Measured properties

Task: give the experimental result for SrZnSb2 (Pnma, Z = 4, diffraction).
Answer: cell volume V 449.2 Å³, or 28.08 Å³ per atom

Q: What cell volume V has been measured for BaMgC2O6 (R32, hexagonal axes, 30 atoms per cell, diffraction)?
A: 365.6 Å³, or 12.19 Å³ per atom.

Q: What cell volume V has been measured for TmSF (P63/mmc, 12 atoms per cell, powder X-ray diffraction)?
A: 229.6 Å³, or 19.13 Å³ per atom.

Task: give the experimental result for Ba14CaN6Na7 (R-3c, hexagonal axes, 168 atoms per cell, 293 K).
Answer: cell volume V 7048 Å³, or 41.95 Å³ per atom

Q: What cell volume V has been measured for PI3 (hexagonal, P63, 8 atoms per cell, single crystal)?
A: 318.4 Å³, or 39.80 Å³ per atom.

Task: give the experimental result for SrHo2Al2O7 (I4/mmm, 24 atoms per cell, powder X-ray diffraction).
Answer: cell volume V 267.6 Å³, or 11.15 Å³ per atom

Task: give the experimental result for LaI3O9 (Cc, 156 atoms per cell, 293 K, diffraction).
Answer: cell volume V 2418 Å³, or 15.50 Å³ per atom

Task: give the experimental result for Tl2O (anti-CdI2 polytype, rhombohedral, R-3m, hexagonal axes, Z = 6).
Answer: cell volume V 405.1 Å³, or 22.51 Å³ per atom

Q: What cell volume V has been measured for Co2SiO4 (spinel, Fd-3m, Z = 8, high-pressure form)?
A: 539.4 Å³, or 9.63 Å³ per atom.

Task: give the experimental result for ZnPSe3 (R-3, hexagonal axes, 30 atoms per cell, single crystal, single-crystal X-ray diffraction).
Answer: cell volume V 682.9 Å³, or 22.76 Å³ per atom

Task: give the experimental result for Zr4Rh2N (Fd-3m, Z = 16, powder, X-ray diffraction).
Answer: cell volume V 1879 Å³, or 16.78 Å³ per atom

Task: give the experimental result for C16H13N3O3 (R3, hexagonal axes, Z = 3, 125 K, diffraction).
Answer: cell volume V 1054 Å³, or 10.04 Å³ per atom

Q: What cell volume V has been measured for C10H3F4N3O3 (P-1, 46 atoms per cell, 173 K, diffraction)?
A: 516.4 Å³, or 11.23 Å³ per atom.

Task: give the experimental result for GaAs (sphalerite, F-43m, 8 atoms per cell, 298 K).
Answer: cell volume V 180.7 Å³, or 22.58 Å³ per atom

Task: give the experimental result for Cr3B7BrO13 (F-43c, 192 atoms per cell, diffraction).
Answer: cell volume V 1787 Å³, or 9.30 Å³ per atom

Q: What cell volume V has been measured for La2O2Sb (anti-ThCr2Si2 type tetragonal, I4/mmm, Z = 2, powder)?
A: 226.7 Å³, or 22.67 Å³ per atom.

Q: What cell volume V has been measured for SmRhSn (Fe2P type, P-62m, 9 atoms per cell, X-ray diffraction)?
A: 191.8 Å³, or 21.31 Å³ per atom.

Task: give the experimental result for CuH10C5O6 (P21, 44 atoms per cell, 294 K, diffraction).
Answer: cell volume V 379.8 Å³, or 8.63 Å³ per atom

Q: What cell volume V has been measured for MoP2PbO8 (C2/c, Z = 8, diffraction)?
A: 1283 Å³, or 13.36 Å³ per atom.

Q: What cell volume V has been measured for K2RuCl6 (Fm-3m, 36 atoms per cell)?
A: 935.7 Å³, or 25.99 Å³ per atom.

Q: What cell volume V has been measured for SrBiAu (P63/mmc, Z = 2, diffraction)?
A: 172.8 Å³, or 28.80 Å³ per atom.

Task: give the experimental result for BaLiB9O15 (R-3c, hexagonal axes, Z = 6, diffraction).
Answer: cell volume V 1783 Å³, or 11.43 Å³ per atom

Q: What cell volume V has been measured for Cs2MoCl6 (Fm-3m, Z = 4, 293 K, diffraction)?
A: 1065 Å³, or 29.58 Å³ per atom.

Task: give the experimental result for BiFeO3 (rhombohedral R3c perovskite, R3c, Z = 6, 298 K, hexagonal axes).
Answer: cell volume V 374.8 Å³, or 12.49 Å³ per atom

Q: What cell volume V has been measured for FeS (P-62c, Z = 12, diffraction)?
A: 362.3 Å³, or 15.10 Å³ per atom.

Q: What cell volume V has been measured for C10H8Br2Fe (P21, 42 atoms per cell, 100 K, diffraction)?
A: 484.5 Å³, or 11.53 Å³ per atom.

Task: give the experimental result for Gd6FeBi2 (P-62m, 9 atoms per cell, 190 K, diffraction).
Answer: cell volume V 255.6 Å³, or 28.40 Å³ per atom

Task: give the experimental result for Na2MgAlF7 (I212121, 44 atoms per cell, diffraction).
Answer: cell volume V 512 Å³, or 11.64 Å³ per atom

Task: give the experimental result for MgH4N2 (I41/acd, 224 atoms per cell, diffraction).
Answer: cell volume V 2167 Å³, or 9.67 Å³ per atom

Q: What cell volume V has been measured for LiH5C2S (P21/c, 36 atoms per cell, diffraction)?
A: 405.5 Å³, or 11.26 Å³ per atom.

Task: give the experimental result for VN (Fm-3m, Z = 4, diffraction).
Answer: cell volume V 70.34 Å³, or 8.79 Å³ per atom

Task: give the experimental result for Ba5Nb4O15 (5H, P-3m1, Z = 1).
Answer: cell volume V 341.8 Å³, or 14.24 Å³ per atom